Calculated properties

Q: What does a learned potential, harmonic, at constant volume, without any electrons' part, on a structure that the potential relaxed and DFT didn't give for Ni₃PdSb₃ (space group R3̄m)?
A: The MLIP harmonic CV(298 K) is 165.9 J/(mol K).

Q: What does PET-MAD, harmonic, at constant volume, on a structure that the potential relaxed and DFT didn't give for SrTa₃Au (space group Pmma)?
A: The MLIP harmonic CV(298 K) is 122.0 J/(mol K).

Q: What does PET-OMat, harmonic, at constant volume, on a structure that the potential relaxed and DFT didn't give for Y₂TiN₂ (space group I4/mmm)?
A: The MLIP harmonic CV(298 K) is 104.5 J/(mol K).

Task: estimate the PET-MAD, harmonic, at constant volume, on a structure that the potential relaxed and DFT didn't result for Mg4SnB2 (space group Cm).
Answer: MLIP harmonic CV(298 K) 147.7 J/(mol K)

Q: What does PET-OMat, harmonic, at constant volume, on a structure that the potential relaxed and DFT didn't give for Zn4HfN4 (space group C2/m)?
A: The MLIP harmonic CV(298 K) is 183.6 J/(mol K).

Q: What does PET-MAD, harmonic, at constant volume, on a structure that the potential relaxed and DFT didn't give for Nb₂MoO₆ (space group Pbcn)?
A: The MLIP harmonic CV(298 K) is 176.4 J/(mol K).

Task: estimate the a learned potential, harmonic, at constant volume, without any electrons' part, on a structure that the potential relaxed and DFT didn't result for Mo₅O₁₂ (space group Pbcn).
Answer: MLIP harmonic CV(298 K) 314 J/(mol K)

Task: estimate the PET-MAD, harmonic, at constant volume, on a structure that the potential relaxed and DFT didn't result for LaScHfO5 (space group Pnma).
Answer: MLIP harmonic CV(298 K) 157.6 J/(mol K)

Task: estimate the a learned potential, harmonic, at constant volume, without any electrons' part, on a structure that the potential relaxed and DFT didn't result for Hg5Te4Se (space group I-4).
Answer: MLIP harmonic CV(298 K) 244 J/(mol K)

Task: estimate the a learned potential, harmonic, at constant volume, without any electrons' part, on a structure that the potential relaxed and DFT didn't result for Li₂SrP₂ (space group I4/mmm) (element: Sr).
Answer: MLIP harmonic CV(298 K) 107.0 J/(mol K)

Q: What does PET-OMat, harmonic, at constant volume, on a structure that the potential relaxed and DFT didn't give for Fe₅Pd (space group P4/nmm)?
A: The MLIP harmonic CV(298 K) is 137.4 J/(mol K).

Q: What does a learned potential, harmonic, at constant volume, without any electrons' part, on a structure that the potential relaxed and DFT didn't give for sodalite-type Ca₄Al₆O₁₃?
A: The MLIP harmonic CV(298 K) is 396 J/(mol K).

Task: estimate the a learned potential, harmonic, at constant volume, without any electrons' part, on a structure that the potential relaxed and DFT didn't result for Sc₃S₄ (space group I4/mmm).
Answer: MLIP harmonic CV(298 K) 155.4 J/(mol K)

Task: estimate the PET-MAD, harmonic, at constant volume, on a structure that the potential relaxed and DFT didn't result for Ga (space group Immm).
Answer: MLIP harmonic CV(298 K) 23.9 J/(mol K)
In the lab, Ga (Cmce) shows a heat capacity of 26.1 J/(mol K) (298.15 K, evaluated compilation).

Q: What does a learned potential, harmonic, at constant volume, without any electrons' part, on a structure that the potential relaxed and DFT didn't give for Na2ZnSnSe4 (space group I-42m)?
A: The MLIP harmonic CV(298 K) is 192.0 J/(mol K).

Task: estimate the a learned potential, harmonic, at constant volume, without any electrons' part, on a structure that the potential relaxed and DFT didn't result for Ta₃Cu₂ (space group I4/mmm).
Answer: MLIP harmonic CV(298 K) 119.5 J/(mol K)

Task: estimate the PET-MAD, harmonic, at constant volume, on a structure that the potential relaxed and DFT didn't result for Ga₂WN₄ (space group I4̄2d).
Answer: MLIP harmonic CV(298 K) 121.8 J/(mol K)

Task: estimate the PET-MAD, harmonic, at constant volume, on a structure that the potential relaxed and DFT didn't result for NiPtS₂ (space group P4₁).
Answer: MLIP harmonic CV(298 K) 85.6 J/(mol K)

Q: What does PET-MAD, harmonic, at constant volume, on a structure that the potential relaxed and DFT didn't give for In₂GeSe₅ (space group Cmc2₁)?
A: The MLIP harmonic CV(298 K) is 190.4 J/(mol K).

Task: estimate the PET-MAD, harmonic, at constant volume, on a structure that the potential relaxed and DFT didn't result for KPb₂F₅ (space group P2₁/c) (element: F).
Answer: MLIP harmonic CV(298 K) 188.8 J/(mol K)

Task: estimate the a learned potential, harmonic, at constant volume, without any electrons' part, on a structure that the potential relaxed and DFT didn't result for B₄C (space group Cm).
Answer: MLIP harmonic CV(298 K) 50.5 J/(mol K)
Experimentally, B4C (R-3m) has a heat capacity of 51 J/(mol K) (ceramic).

Q: What does a learned potential, harmonic, at constant volume, without any electrons' part, on a structure that the potential relaxed and DFT didn't give for Ag₂CuAsO₄ (space group P1)?
A: The MLIP harmonic CV(298 K) is 160.0 J/(mol K).

Q: What does PET-MAD, harmonic, at constant volume, on a structure that the potential relaxed and DFT didn't give for Ni₃Ga₂Ge (space group P6̄m2)?
A: The MLIP harmonic CV(298 K) is 140.4 J/(mol K).

Q: What does a learned potential, harmonic, at constant volume, without any electrons' part, on a structure that the potential relaxed and DFT didn't give for Bi3GaSi6O18 (space group P3)?
A: The MLIP harmonic CV(298 K) is 462 J/(mol K).